Simulation summary

Na2O [Fm-3m], electrons by r2SCAN + spin-orbit coupling => largest ratio of power factor to scattering time at 300 K 2.5 ×10¹⁰ W/(m K² s), largest ratio of power factor to scattering time at 600 K 6.9 ×10¹⁰ W/(m K² s), largest ratio of power factor to scattering time at 900 K 13 ×10¹⁰ W/(m K² s)
orthorhombic FeNi12Rh5 intermetallic [Cmmm, #65] by r²SCAN => ⟨q_Bader⟩(Fe) 0.63 e, ⟨q_Bader⟩(Ni) 0.05 e, ⟨q_Bader⟩(Rh) -0.25 e
orthorhombic lanthanum gold antimonide La2Au3Sb [Pmm2, #25] by r²SCAN => DOS at E_F with SOC 0.46 per eV per atom
MnV2O6 [C2/c] by r2SCAN+U => volume per atom 14.0 Å^3/atom [measured: MnV2O6 (C2/m): volume = 11.39 Å³/atom (diffraction)]
monoclinic CaFe3Si4O12 [C2, #5] by r2SCAN+U => largest site-resolved magnetic moment 3.51 Bohr magnetons, saturation magnetisation μ_0M_s 0.00 T, energy advantage of parallel spin alignment over the best alternative arrangement -1 meV per magnetic atom
tetragonal Fe4CoNi15 intermetallic [P4/mmm, #123], external pressure of 6 GPa by HSE06 => net magnetization 1.40 μB/atom
orthorhombic yttrium nickel germanide YNiGe3 [Cmmm, #65], Ge_i migration, path: the easiest by r2SCAN on a learned potential's paths => activation barrier for hopping 0.43 eV
SrSn0.75Zr0.25O3/LaIn0.25Al0.75O3 heterojunction, (001) orientation, at the in-plane lattice constant of KTaO3 by a dielectric-dependent hybrid + spin-orbit coupling => VBM of SrSn0.75Zr0.25O3 relative to LaIn0.25Al0.75O3 -0.753 eV, calculated bandgap of SrSn0.75Zr0.25O3 5.602 eV, calculated bandgap of LaIn0.25Al0.75O3 6.165 eV
orthorhombic IrPd2Al4 intermetallic [Cmmm, #65] by r²SCAN => DOS at E_F with SOC 0.28 per eV per atom
tetragonal Ir2CdAl intermetallic [P4/mmm, #123], at the lattice parameters of Ir2ZnAl by GGA-PBEsol => D(E) averaged from about 0.2 eV below to about 0.2 eV above E_F 0.276 states/eV per atom
tetragonal Bi2O2S [I4/mmm, #139], p-type conduction by r2SCAN + spin-orbit coupling (remark: The undoped crystal's own electrons and holes change the coefficient by 10 μV/K or more up to 10¹⁹ per cm³ at 900 K, and the second set's often at heavier doping and lower temperature too. Those values hang on the gap, and on giving electrons and holes the same relaxation time. r2SCAN usually makes a gap too narrow. HSE06 gives these bands a gap of 1.27 eV) => Seebeck coefficient at 300 K and a carrier concentration of 1e+18 cm⁻³ 804 μV/K, Seebeck coefficient at 300 K and a carrier concentration of 1e+19 cm⁻³ 605 μV/K, Seebeck coefficient at 300 K and a carrier concentration of 1e+20 cm⁻³ 407 μV/K, Seebeck coefficient at 300 K and a carrier concentration of 1e+21 cm⁻³ 206 μV/K
glassy SiBCaON (36.6 at.% Si, 2.5 at.% B, 2.1 at.% Ca, 18.8 at.% O and 40 at.% N) by r2SCAN+rVV10 (remark: a learned potential made the glass) => harmonic heat capacity at 500 K 0.962 J/(g K), harmonic heat capacity at 600 K 1.03 J/(g K)
orthorhombic Ni5HfO4(BO3)2 [Pnma, #62] by r2SCAN+U shifted to the HSE06 gap => RI at 589 nm (along a) 2.01, refractive index along the b axis at 589 nm 1.97, c-axis refractive index at 589 nm 1.96
Fm-3m Pt(111) on Fm-3m K2Te(111) by r2SCAN+rVV10 (remark: this method failed a lab check: work of separation) => ideal work of separation (W_sep) 1.01 J/m²
monoclinic CaLaCrVO6 [Pc, #7] by r2SCAN+U => elastic stiffness C46 0.7 GPa
monoclinic barium iron tin oxide Ba3Fe10SnO20 [C2/m, #12] by r2SCAN+U => electron density-of-states effective mass 16 m₀, N_c at 300 K 1.5e+21 cm⁻³, energy difference from the first conduction band to the next with the same spin 0.00 eV, effective mass of holes 10 m₀, valence-band density-of-states effective mass 7.0 m₀, effective density of states in the valence band at 300 K 4.6e+20 cm⁻³
SrCa2Cu2 [Cmc21] by r2SCAN+rVV10 => volume per atom 29.3 Å^3/atom
monoclinic C8H8O2 [P21/c, #14], missing C atom (v_C) by DD-RSH-CAM => (+/0) donor level above the valence band 1.00 eV, (+/0) donor level below the conduction band 4.44 eV
tetragonal strontium platinum zinc phosphide Sr2Pt7ZnP3 [I-4m2, #119] by r²SCAN => volume per atom 17.3 Å^3/atom
tetragonal Mg2PtAg intermetallic [P4/mmm, #123] by PET-MAD-S 1.6 (machine-learned potential) => G_VRH 28.54 GPa, Young's modulus (Voigt–Reuss–Hill average) 76.41 GPa, elastic constant C11 98.64 GPa, elastic constant C12 73.41 GPa, elastic constant C13 74.05 GPa, elastic constant C33 80.02 GPa
orthorhombic scandium gallium sulfide Sc3GaS2 [Immm, #71] by r²SCAN => elastic stiffness C44 47.0 GPa, elastic stiffness C55 94.0 GPa, elastic stiffness C66 43.5 GPa
HfRu4Zn2Ge [P4/mmm] by r²SCAN => DOS at E_F 0.73 per eV per atom
monoclinic CrPSe3 [P21/m, #11] by r2SCAN+rVV10 => fully spin-polarised energy range at the top of the valence band 0.25 eV, opposite-spin conduction band edge above the CBM 0.37 eV
tetragonal CsHI2 [I4/mcm, #140], under uniaxial strain of -1% in the [100] direction by HSE06 => effective mass of electrons 0.66 m₀